WC gives CrB-type HfAl (at p = 20 GPa) a calculated VBM–CBM gap of 0.0 eV.

PBE gives ZrCu4Al (space group F-43m, cubic) a mass per unit volume of 7.27 g/cm3, an E_hull (compound itself excluded from the hull) of 79 meV atom⁻¹, an E_coh of 4.14 eV/atom and a DOS(EF) of 0.60 per eV per atom.

vdW-DF2 predicts that Pb2MoWO8 (space group I-4) has an average volume per atom of 17 A^3/atom.

PBEsol gives ScGaN2 (space group R-3m, rhombohedral) a lattice parameter a of 3.105 angstrom, a unit-cell parameter c of 14.75 angstrom, a mass per unit volume of 5.771 g/cm3, a mean nearest-neighbour (NN) spacing of 2.162 angstrom, a minimum first-shell coordination distance d_min of N of 2.149 angstrom and a longest center-to-vertex distance in the N coordination polyhedron of 2.199 angstrom.

r2SCAN+rVV10 predicts that NaAs2O3Cl (space group R3m, rhombohedral) has a net spin moment of 0.0 μ_B/atom.

r2SCAN+rVV10 predicts that ScTeCl (space group Cmcm, orthorhombic) (remark: without LO-TO splitting) has a highest optical phonon frequency at Γ of 298 cm-1.

Experimentally, Ti (P63/mmc) at ambient pressure has a resistivity of 45.35 μΩ cm (single crystal, in the basal plane, 273 K) and a resistivity of 48 μΩ cm (single crystal, along c, 273 K). Experimentally, Ti (hcp, P63/mmc) at ambient pressure has an electron–phonon coupling constant of 0.38. PBEsol predicts that hexagonal close-packed titanium (at p = 3 GPa) has a wavenumber of the lowest-lying optical phonon at the Brillouin zone centre (negative if imaginary) of 125.9 cm-1, a phonon contribution to the basal-plane electrical resistivity at room temperature of 50.23 uOhm cm, a phonon-limited electrical resistivity ρc at room temperature of 47.42 uOhm cm, an electron-phonon coupling parameter of 0.646 and an average distance an electron travels between collisions at room temperature of 2.618 nm.

Measurements on unstrained BaF2 (Fm-3m) find a smallest direct gap of 11.0 eV (far-UV reflectance). r2SCAN+rVV10 gives cubic barium fluoride (space group Fm-3m, cubic) (biaxially strained by -3% in the (111) plane) a calculated minimum direct energy gap of 7.549 eV.